No's ionization energy is 639 kJ/mol. The ionization energy of zinc is 906 kJ/mol. Tables give the ionization energy of cadmium as 868 kJ/mol. Tables give the ionization energy of ytterbium as 603 kJ/mol.